{"formula": "K6SrO4", "sg": "P-43m", "xc": "HSE06", "theoretical band gap E_g [eV]": 3.1}
{"formula": "potassium zirconate", "sg": "C2/m, no. 12", "observed": "K2ZrO3 (Pnma): volume 18.20 Å³/atom (diffraction)", "xc": "r2SCAN+rVV10", "atomic volume [Å3/atom]": 15}
{"formula": "Ta2AgLiO6", "sg": "R3, no. 146", "xc": "r2SCAN+rVV10", "magnetic moment [μB/atom]": 0.0}
{"formula": "Cu2Ca2P2H", "sg": "P-6m2, no. 187", "xc": "PBEsol", "logarithmic average phonon frequency ω_log [meV]": 26.1, "twice the first moment of the Eliashberg function α²F(ω) [meV²]": 693}
{"formula": "IrPdLiF6", "sg": "P-31c, no. 163", "xc": "r2SCAN", "maximum atomic magnetic moment μ_max [μ_B]": 1.35, "spontaneous magnetization [T]": 0.00, "energy gain of the FM state over the most stable alternative spin configuration [meV per magnetic atom]": -19}
{"formula": "InFeCo2", "sg": "P4/mmm, no. 123", "xc": "MACE-MPA-0 (machine-learned potential)", "wavenumber of the lowest-lying optical phonon at the Brillouin zone centre (negative if imaginary) [1/cm]": 130.8}
{"formula": "TiFe5Si2", "sg": "P4/mmm", "xc": "r2SCAN", "density [g/cc]": 7.28, "E_coh [eV/atom]": 4.97, "N(E_F) [per eV per atom]": 0.444}
{"formula": "CuZr2", "sg": "I4/mcm, no. 140", "xc": "r2SCAN", "density [g/cc]": 7.17, "E_coh [eV/atom]": 5.20, "N(E_F) [per eV per atom]": 1.299}
{"formula": "CsSi4Se10H3", "sg": "R3, no. 146", "xc": "r2SCAN+rVV10", "remark": "without LO-TO splitting", "ω_max(Γ) [1/cm]": 1857}
{"formula": "nickel disilicide", "sg": "Fm-3m, no. 225", "case": "at 4 gigapascals", "xc": "PBEsol", "wavenumber of the lowest-lying optical phonon at the Brillouin zone centre (negative if imaginary) [1/cm]": 325.2, "λ_e-ph": 0.261, "electron MFP at room temperature [nm]": 13.96}
{"formula": "chromium(II) bromide", "sg": "C2/m, no. 12", "case": "u: 6.3, double counting: following, kelvin: 600", "xc": "PBEsol+DMFT at 600 K with U = 6.3 eV", "spectral weight on magnetic ions normalised to the total at the poorer edge of the DMFT energy gap, assigned 0 if there is no gap or a broad band sets it [%]": 64}
{"formula": "Pb2OsZr6", "sg": "P-62m, no. 189", "xc": "PBEsol with the coupling to phonons", "electronic heat capacity coefficient γ_el [mJ/(mol K²)]": 56.54}
{"formula": "Y4MgPt4Sn", "sg": "P4/mbm", "xc": "r2SCAN", "density [g/cc]": 9.66, "E_hull (compound itself excluded from the hull) [meV atom⁻¹]": 35, "E_coh [eV/atom]": 5.58, "N(E_F) [per eV per atom]": 0.69}
{"formula": "calcium cyanamide", "sg": "R-3m, no. 166", "case": "at 6 gigapascals", "xc": "PBEsol", "direction-averaged hole mass m_h (harmonic mean) [mₑ]": 0.762, "C11 [GPa]": 125.8, "C12 [GPa]": 61.99, "C13 [GPa]": 85.51, "C33 [GPa]": 263.8}
{"formula": "TlLu3N", "sg": "Pm-3m, no. 221", "xc": "r2SCAN", "ρ(300 K) [μΩ·cm]": 24}
{"formula": "Mo2S3Se", "sg": "Pm", "case": "sheet, 2 layers", "xc": "LDA", "remark": "doubtful", "surface electron affinity χ [eV]": 5.0}
{"formula": "ZrAlO2N", "sg": "R3m, no. 160", "xc": "r2SCAN", "magnetic moment [μB/atom]": 0.0}
{"formula": "CaLiN", "sg": "P4/nmm, no. 129", "xc": "HSE06", "theoretical direct gap E_g^dir [eV]": 2.44}
{"formula": "D022 titanium trialuminide", "xc": "PBEsol", "remark": "without LO-TO splitting", "ω_max(Γ) [1/cm]": 350}
{"formula": "Ta2Te", "sg": "P4/nmm", "xc": "linear response in PBEsol", "electron-phonon coupling constant": 1.01}
{"formula": "AgCuI2", "sg": "I-42d", "xc": "r2SCAN+rVV10", "electron effective mass m* [mₑ]": 0.19}
{"formula": "CsV3O12Se2", "sg": "P63, no. 173", "xc": "r2SCAN", "d_h [pC/N]": 3.9, "lowest principal piezoelectric d coefficient (E ∥ polar axis) [pC/N]": 1.1, "largest shear piezoelectric strain constant [pC/N]": 1.6, "largest squared coupling factor of the thickness-shear mode [%]": 0.0}
{"formula": "Al4PSb3", "sg": "R3m", "xc": "PBEsol", "heat of formation [eV/atom]": -0.2}
{"formula": "Be2IrMn", "sg": "Fm-3m, no. 225", "xc": "r2SCAN", "density [g/cc]": 10.30, "E_hull (compound itself excluded from the hull) [meV atom⁻¹]": -22, "E_coh [eV/atom]": 5.02, "N(E_F) [per eV per atom]": 0.21}